Compound & Symmetry & System & Method & Remark & Result & experimental value \\
\hline
Sc2Ag8Zn & C2/m & - & DFT-r2SCAN & - & minimum Ag–Zn interatomic distance 2.66 Å; closest Ag–Ag contact distance 2.79 Å; minimum Sc–Ag interatomic distance 2.83 Å & - \\
orthorhombic La$_{3}$Pd$_{4}$Ag$_{4}$ & #71 & - & DFT-PBEsol & - & minimum optical phonon frequency ω$_{min}$ at the Γ point (imaginary modes negative) 39.10 cm^-1 & - \\
orthorhombic MgNi$_{5}$As$_{2}$ & #71 & - & DFT-r2SCAN & metallic, and in good metals electrons carry most of the heat & B/G 2.98; longitudinal speed of sound 5.39 km s⁻¹; sound velocity v$_{T}$ (shear mode) 2.60 km s⁻¹; mean acoustic wave velocity 2.92 km s⁻¹; Debye temperature θ$_{D}$ 368 K; minimum lattice thermal conductivity κ$_{min}$ 1.1 W/mK & - \\
orthorhombic V$_{3}$CoRh$_{2}$ & #65 & - & DFT-r2SCAN & - & ⟨q$_{Bader}$⟩(V) 0.98 e; ⟨q$_{Bader}$⟩(Co) -0.74 e; ⟨q$_{Bader}$⟩(Rh) -1.11 e & - \\
As$_{2}$S$_{2.25}$Se$_{0.75}$ & #14 & configurationally random alloy & DFT-HSE06 & - & theoretical band gap with SOC 2.48 eV; theoretical direct band gap 2.76 eV; theoretical bowing parameter b of the energy gap 0.27 eV & - \\
orthorhombic Sr$_{2}$Ag$_{3}$Ga$_{5}$ & #72 & - & DFT-r2SCAN & - & plasma energy 4.07 eV; Fermi velocity v$_{F}$ (rms) 5.95 ×10⁵ m/s; electrical resistivity times electron MFP 18.8 ×10⁻¹⁶ Ω m²; ω$_{p}$,min 3.89 eV; largest principal plasma frequency 4.38 eV; ρ × λ (best axis) 16.0 ×10⁻¹⁶ Ω m² & - \\
C9H3Cl3O3 & P212121 & - & r2SCAN+rVV10 & - & avg. Bader vol. (C) 8.9 Å3; avg. Bader vol. (H) 5.6 Å3; avg. Bader vol. (O) 18.1 Å3; avg. Bader vol. (Cl) 30.1 Å3 & - \\
orthorhombic BaLaAgSeS$_{2}$ & #63 & - & r2SCAN+rVV10 & elastically unstable & elastic modulus c$_{44}$ -14.3 GPa; elastic modulus c$_{55}$ 26.4 GPa; elastic modulus c$_{66}$ 36.2 GPa & - \\
BiSc3Te2 & I4/mmm & - & DFT-r2SCAN & - & a-axis resistivity at 300 K 53 uOhm cm; electrical resistivity along the c axis at 300 K 39 uOhm cm & - \\
Fe2AgMg3 & P4/mmm & - & HSE03 & - & electronic density of states near the Fermi level (within about 0.2 eV) 0.388 states/eV per atom; near-E$_{F}$ spin polarization -33.77 %; largest single-site spin moment (m$_{max}$) 3.285 μ_B & - \\
cubic LaY$_{3}$O$_{6}$ & #206 & - & DFT-r2SCAN & - & mean linear CTE at 300 K 6.7 10⁻⁶/K; average linear thermal expansion coefficient between 300 and 1000 K 7.7 10⁻⁶/K; direction-averaged linear thermal expansivity at 300 K from a full quasi-harmonic calculation 6.8 10⁻⁶/K; Grüneisen parameter γ at 300 K 1.29; isochoric temperature derivative of pressure at 300 K 2.8 MPa/K; zero-point volume expansion 0.59 % of volume & - \\
melilite-type distrontium magnesium disilicate & - & - & DFT-r2SCAN & - & K$_{0}$ 95 GPa & bulk modulus 107 GPa (high-pressure synchrotron X-ray diffraction) \\
tetragonal Ba$_{3}$U$_{2}$P$_{2}$O$_{5}$ & #139 & - & r2SCAN shifted to the HSE06 gap & - & theoretical absorption onset energy minus bandgap 0.26 eV; absorption threshold for vertical transitions at α = 10 μm⁻¹ 2.19 eV; absorption coefficient at 589 nm from direct transitions 8.2 per μm; ideal solar cell efficiency for a 0.5 μm thick absorber with direct absorption only 22.4 % & - \\
monoclinic RbLiScF$_{5}$ & #15 & - & DFT-r2SCAN & - & electron mass parallel to the c-axis 1.7 m_0 & - \\
triclinic C$_{22}$H$_{28}$Cd$_{3}$N$_{2}$O$_{14}$P$_{2}$ & #2 & - & r2SCAN+rVV10 & - & energy above the hull (EAH) 142 meV atom⁻¹; cohesion energy 4.77 eV per atom; density 2.48 g/cm³ & - \\
cubic Rh$_{6}$Ga$_{2}$B & #225 & - & DFT-r2SCAN & - & color coordinate L* 84; redness (a*) -1; yellowness (b*) 4; C* 4 & - \\
monoclinic Fr$_{2}$ZrW$_{3}$O$_{12}$ & #5 & Zr-site Al & r2SCAN with HSE06 band edges & further charges may be stable & number of singly occupied orbitals in the +2 charge state 1; number of singly occupied orbitals in the -1 charge state 0.00 & - \\
tetragonal Hf$_{4}$RhAu & #123 & - & DFT-r2SCAN & - & K$_{0}$ 150 GPa & - \\
tetragonal InScAl$_{2}$Sb$_{4}$ & #82 & - & DFT-PBEsol & - & minimum optical phonon frequency ω$_{min}$ at the Γ point (imaginary modes negative) 41.54 cm^-1 & - \\
rhombohedral Sn$_{2}$AsS & #166 & - & SevenNet-0 (machine-learned potential) & - & formation enthalpy -0.23 eV per atom & - \\
vacancy-ordered double perovskite rubidium hexabromopalladate(IV) & - & - & r2SCAN+rVV10 & - & Rb phonon band center 64 cm^-1; Pd phonon band center 196 cm^-1; Br phonon band center 104 cm^-1 & - \\
crystalline W$_{3}$VN$_{4}$ gate on a-ZrO$_{2}$, interfacial oxygen 2 nm⁻² & - & - & DFT-r2SCAN & a learned potential made the glass & work function Φ of the detached electrode 4.901 eV; unrelaxed interfacial separation energy per unit area 3.395 J/m2 & - \\
monoclinic LaMoO$_{4}$ & #15 & - & r2SCAN+U & - & shear modulus 55 GPa; elastic modulus 144 GPa & - \\
monoclinic GeAsP & #4 & - & r2SCAN+SOC & The undoped crystal's own electrons and holes change the coefficient by 10 μV/K or more up to 10¹⁸ per cm³ at 900 K, and the second set's often at heavier doping and lower temperature too. Those values hang on the gap, and on giving electrons and holes the same relaxation time. r2SCAN usually makes a gap too narrow. HSE06 gives these bands a gap of 1.42 eV & electrical conductivity per relaxation time σ/τ of the undoped material in its most conductive direction at 600 K 0.00030 ×10¹⁸ per Ω m s; electrical conductivity per relaxation time σ/τ of the undoped material in its most conductive direction at 900 K 0.021 ×10¹⁸ per Ω m s; second-largest eigenvalue of the σ/τ tensor at zero doping and 600 K 0.00019 ×10¹⁸ per Ω m s; second-largest eigenvalue of the σ/τ tensor at zero doping and 900 K 0.013 ×10¹⁸ per Ω m s; lowest principal conductivity over scattering time at 600 K without doping 0.00018 ×10¹⁸ per Ω m s; lowest principal conductivity over scattering time at 900 K without doping 0.013 ×10¹⁸ per Ω m s & - \\
trigonal PdSn$_{2}$S$_{6}$ & #162 & - & HSE06+D3 & - & theoretical E$_{g}$ 1.50 eV & - \\
cubic Ba$_{2}$UPbO$_{6}$ & #225 & - & DFT-PBEsol & - & cell length a 8.909 Å; density 7.665 g/cm³; mean nearest-neighbour distance 2.316 Å & - \\
diamond-cubic Ge & Fd-3m & Br on Ge's site, in the growth that favours it most & r2SCAN with HSE06 band edges & further charges may be stable & defect formation energy at mid-gap 3.81 eV & - \\
monoclinic CsLiFe$_{2}$Cl$_{8}$ & #12 & - & r2SCAN+U+rVV10 shifted to the HSE06 gap & - & absorption threshold for vertical transitions at α = 1 μm⁻¹ 3.62 eV; theoretical absorption onset energy minus bandgap 0.09 eV; absorption threshold for vertical transitions at α = 10 μm⁻¹ 3.84 eV; absorption coefficient at 589 nm from direct transitions 0.00 per μm; ideal solar cell efficiency for a 0.5 μm thick absorber with direct absorption only 0.8 % & - \\
rhombohedral CaGe$_{2}$P$_{2}$ & #166 & -1.6% biaxial strain in the (0001) plane & DFT-r2SCAN & - & strain along the (0001) plane normal 1.156 % & - \\
trigonal AcZnIO$_{6}$ & #149 & - & DFT-r2SCAN & - & energy above the hull (EAH) 0.0 meV atom⁻¹; cohesion energy 4.29 eV per atom; density 6.65 g/cm³; formation energy E$_{f}$ calculated with spin–orbit coupling (SOC) -1.688 eV per atom & - \\
Zn2SnSiO6 & R3 & +2.4% biaxial strain in the (11-20) plane & DFT-PBEsol & - & E(ε) − E(0) 11.95 meV atom⁻¹; average of the two in-plane principal stresses (tension taken as positive) 7.822 GPa & - \\
monoclinic RbTl$_{3}$U$_{2}$Se$_{6}$ & #12 & - & r2SCAN+rVV10 & - & modulus of the U atomic spin moment with SO coupling 1.82 μ_B & - \\